DFT results

- C14H12O8S4 (P-1), at 3 GPa: rVV10 volume 9.5 A^3/atom [experimental value: C14H12O8S4 (P-1) at ambient pressure: volume 11.43 Å³/atom (100 K, diffraction)]